{"compound": "hafnium nitride (Hf3N2)", "space_group": "#71", "system": "(011)-oriented surface", "method": "r2SCAN", "E_surf [J/m2]": 2.1}
{"compound": "AuAgPdSn", "space_group": "Ama2", "method": "PET-OMAD-S (machine-learned potential)", "formation energy from the elements [eV per atom]": -0.2}
{"compound": "zirconium aluminum nitride (Zr5Al3N)", "space_group": "#193", "method": "r2SCAN", "rms displacement of Zr along c at 298 K [Å]": 0.076, "Zr RMS displacement ⊥ c at 298 K [Å]": 0.086, "rms displacement of Al along c at 298 K [Å]": 0.143, "Al RMS displacement ⊥ c at 298 K [Å]": 0.079, "rms displacement of N along c at 298 K [Å]": 0.070, "N RMS displacement ⊥ c at 298 K [Å]": 0.076}
{"compound": "LaIrAl2 intermetallic", "space_group": "#63", "method": "r2SCAN", "aluminum 3p occupation number per atom": 2.1, "Al 3p-band center vs. EF (occupied states) [eV]": -3.04}
{"compound": "melt-quenched amorphous tungsten-nickel (64 at.% W and 36 at.% Ni)", "method": "r2SCAN", "remark": "a learned potential made the glass; some cells are partly ordered", "mass density ρm [g/cm3]": 16.2}
{"compound": "bismuth oxide (Bi2O3)", "space_group": "#167", "method": "r2SCAN", "bismuth 6s occupation number per atom": 1.7, "occupied Bi 6s band center relative to the valence band maximum [eV]": -8.79, "bismuth 6p occupation number per atom": 1.4, "occupied Bi 6p band center relative to the valence band maximum [eV]": -3.84, "oxygen 2p occupation number per atom": 5.0, "occupied O 2p band center relative to the valence band maximum [eV]": -2.76}
{"compound": "lanthanum yttrium cobalt silicide (LaYCo2Si4)", "space_group": "#6", "method": "r2SCAN", "minimum Co–Si interatomic distance [Å]": 2.25, "minimum Y–Si interatomic distance [Å]": 2.92, "minimum La–Si interatomic distance [Å]": 3.00}
{"compound": "nickel cobalt telluride (NiCoTe3)", "space_group": "#162", "method": "r2SCAN+rVV10", "remark": "the magnetic order is undecided", "highest magnetic moment on any atom [μB]": 0.49, "μ0M [T]": 0.00, "magnitude of the spin polarisation of the Fermi-level density of states [%]": 0.00, "ferromagnetic stabilization energy relative to the lowest competing magnetic order [meV per magnetic atom]": -1.1}
{"compound": "CuBS2", "space_group": "#176", "method": "HSE06", "calculated energy band gap [eV]": 1.7, "measured": "CuBS2 (I-42d): optical gap = 3.61 eV (at an unstated temperature, by diffuse reflectance, on a powder)"}
{"compound": "lead indium titanium iodide (PbInTiI6)", "space_group": "#1", "method": "r2SCAN+U+rVV10", "hole mass 3° off [1−1−1] [m₀]": 0.97, "hole mass 8° off [01−1] [m₀]": 1.9, "hole mass 13° off [111] [m₀]": 6.6}
{"compound": "CuGePS", "space_group": "#160", "system": "V_Ge, under the most favorable growth conditions for the defect", "method": "r2SCAN with HSE06 band edges", "E_form at the VBM (q = 0) [eV]": 2.36, "E_form at the VBM (q = -1) [eV]": 2.41, "E_form at the VBM (q = -2) [eV]": 2.60, "E_form at the VBM (q = -3) [eV]": 3.98}
{"compound": "Rb2TcBr2I4", "space_group": "#12", "system": "(001)-oriented surface, d_slab = 12.6 Å", "method": "rVV10", "remark": "doubtful: it includes the strain energy of another functional's geometry", "E_surf [J/m2]": 0.2}
{"compound": "Ti3Zn5 intermetallic", "space_group": "#139", "method": "r2SCAN", "interband part of Im ε(ω) at a photon energy of 3 eV": 12, "interband part of Im ε(ω) at a photon energy of 5 eV": 11}
{"compound": "ordered PtTe0.5Se0.5", "space_group": "#160", "method": "r2SCAN+rVV10", "mean Bader atomic volume of platinum [Å3]": 18.9, "mean Bader atomic volume of tellurium [Å3]": 25.5, "mean Bader atomic volume of selenium [Å3]": 21.6}
{"compound": "CaCu4Ga intermetallic", "space_group": "#65", "method": "r2SCAN", "interband part of Im ε(ω) at a photon energy of 0.5 eV": 54, "interband part of Im ε(ω) at a photon energy of 0.75 eV": 38, "interband part of Im ε(ω) at a photon energy of 1 eV": 17, "interband part of Im ε(ω) at a photon energy of 1.25 eV": 14, "interband part of Im ε(ω) at a photon energy of 1.5 eV": 12, "interband part of Im ε(ω) at a photon energy of 2 eV": 6.5}
{"compound": "AcOAt", "space_group": "#129", "method": "r2SCAN shifted to the HSE06 gap + spin-orbit coupling", "refractive index n (λ → ∞)": 2.23, "clamped-ion dielectric permittivity ε(∞)": 4.96, "index of refraction n for 589 nm light": 2.33, "optical birefringence (λ → ∞)": 0.083, "birefringence (λ = 589 nm)": 0.105, "Abbe value": 16}
{"compound": "Na2I3Br6", "space_group": "#15", "method": "r2SCAN+rVV10", "(ρλ)_max (worst transport axis) [×10⁻¹⁶ Ω m²]": 670}
{"compound": "MoRu5Si4", "space_group": "P4/mmm", "method": "HSE06", "remark": "without LO-TO splitting", "ω_max(Γ) [cm⁻¹]": 480}
{"compound": "KCd2Ge2As3", "space_group": "#166", "method": "r2SCAN-L", "average DOS within approximately ±0.2 eV of the Fermi level [states/eV per atom]": 0.262}
{"compound": "Ca(OH)2-II", "system": "holes", "method": "HSE06 + spin-orbit coupling", "Seebeck coefficient α for a doping density of 1e+18/cm³ at 300 K [μV/K]": 720, "Seebeck coefficient α for a doping density of 1e+19/cm³ at 300 K [μV/K]": 522, "Seebeck coefficient α for a doping density of 1e+20/cm³ at 300 K [μV/K]": 326, "Seebeck coefficient α for a doping density of 1e+21/cm³ at 300 K [μV/K]": 148}
{"compound": "Ga4PAs2Sb", "space_group": "#82", "method": "r2SCAN", "directionally averaged hole effective mass (harmonic mean) [m₀]": 0.131, "Hill shear modulus [GPa]": 45.30, "aggregate Young's modulus Y (VRH) [GPa]": 111.9, "elastic stiffness coefficient c11 [GPa]": 113.3, "elastic stiffness coefficient c12 [GPa]": 48.20}
{"compound": "ordered Ga0.25Al0.75N", "space_group": "#8", "method": "r2SCAN", "principal EFG component Vzz at the Ga site [×10²¹ V/m²]": 1.07, "EFG asymmetry parameter η at the Ga site": 0.29, "magnitude of CQ(Ga) [MHz]": 4.42, "highest Ga NQR frequency [MHz]": 2.24}
{"compound": "ZnMnP2O7", "space_group": "#2", "method": "r2SCAN+U", "oxygen 2p occupation number per atom": 5.1, "occupied O 2p band center relative to the valence band maximum [eV]": -4.29}
{"compound": "Co(BF4)2", "space_group": "#15", "method": "r2SCAN+U+rVV10", "μ0M [T]": 0.28}
{"compound": "CoSn2Br6", "space_group": "C2/c", "method": "r2SCAN+U+rVV10", "minimum Co–Br interatomic distance [Å]": 2.43, "minimum Sn–Br interatomic distance [Å]": 2.72}
{"compound": "strontium zinc titanium oxide (Sr4ZnTi3O12)", "space_group": "#229", "method": "r2SCAN", "interband part of Im ε(ω) at a photon energy of 0.5 eV": 13, "interband part of Im ε(ω) at a photon energy of 0.75 eV": 5.0, "interband part of Im ε(ω) at a photon energy of 1 eV": 6.0, "interband part of Im ε(ω) at a photon energy of 1.25 eV": 3.0, "interband part of Im ε(ω) at a photon energy of 1.5 eV": 1.2, "interband part of Im ε(ω) at a photon energy of 2 eV": 0.26}
{"compound": "La2ScAg3 intermetallic", "space_group": "#123", "method": "r2SCAN", "(ρλ)_max (worst transport axis) [×10⁻¹⁶ Ω m²]": 18.0}
{"compound": "film of MoGe2(101) on Bi4Ge3O12(100)", "method": "r2SCAN+rVV10 with HSE06 band edges", "remark": "this method failed a lab check: a barrier's change between two metals on one substrate", "hole injection barrier [eV]": 2.82}
{"compound": "BaAg2(121)/Gd2BiO2(101) interface", "method": "r2SCAN+rVV10", "W_sep [J/m2]": 1.04, "shortest interatomic distance across the interface [Å]": 2.63, "work function difference (BaAg2 minus Gd2BiO2) [eV]": -1.00}
{"compound": "LaYO3(001)/SiC(110) [F-43m] interface", "method": "r2SCAN+rVV10", "W_sep [J/m2]": 2.42, "shortest interatomic distance across the interface [Å]": 1.66, "interface dipole [eV]": -2.28}
{"compound": "EuScSi2O7", "space_group": "C2", "method": "r2SCAN", "effective density of states in the valence band at 300 K [cm^-3]": 3.1e+20, "separation of the two highest valence bands in the VBM spin channel [eV]": 0.06, "energy distance to the opposite-spin VBM [eV]": 0.40}
{"compound": "Na2MgSiO4", "space_group": "#7", "system": "temperature: 300 K", "method": "r2SCAN", "cubic anharmonicity of the forces at classical thermal amplitudes as a percentage of the harmonic term": 16, "four-phonon scattering as a percentage of all scattering of heat-carrying phonons": 10, "percentage of lattice thermal conductivity from wave-like tunnelling": 8}